Calculated properties

Ni7PtAs2 (space group I4/mmm, no. 139) by DFT-r2SCAN → atomic volume 13 A^3/atom
Cs3Bi2I6Cl3 (space group P-3m1, no. 164) by r2SCAN+rVV10 → atomic volume 42 A^3/atom
K2MoBr4F2 (space group Fmmm) by r2SCAN+U+rVV10 → atomic volume 26 A^3/atom
Ag32Sn7IrSe32 (space group Cm, no. 8) by r2SCAN+rVV10 → atomic volume 24 A^3/atom
Sr6Mg7 (space group R-3m, no. 166) by DFT-r2SCAN → atomic volume 36 A^3/atom
RbFeTe2 (space group C2/c) by r2SCAN+rVV10 → atomic volume 35 A^3/atom
Fe3(OH)9·H2O (space group P21) by r2SCAN+U+rVV10 → atomic volume 8 A^3/atom
CuGa3 (space group Cmmm, no. 65) by DFT-PBEsol → atomic volume 16 A^3/atom
C14H10N4O4 (space group P-1, no. 2) by r2SCAN+rVV10 → atomic volume 10 A^3/atom [experiment: volume 10.53 Å³/atom (298 K, diffraction)]
ordered YNi4Si0.5Ge0.5 (space group Immm, no. 71) by DFT-r2SCAN → atomic volume 14 A^3/atom
Ba2NF (space group R-3m, no. 166), under 4 GPa pressure by DFT-r2SCAN → atomic volume 21 A^3/atom
CsI2 (space group I4/mmm, no. 139) by r2SCAN+rVV10 → atomic volume 52 A^3/atom
ZnTe0.244S0.756 (space group F-43m), random alloy by r2SCAN+rVV10 → atomic volume 21 A^3/atom
zinc blende ZnO by DFT-PBEsol → atomic volume 12 A^3/atom [experiment: ZnO (P63mc): volume 11.90 Å³/atom (293 K, diffraction)]
Rb2PdBr3I (space group Amm2, no. 38) by LAK → atomic volume 39 A^3/atom
ZrAu4 (space group Pnma, no. 62) by DFT-r2SCAN → atomic volume 18 A^3/atom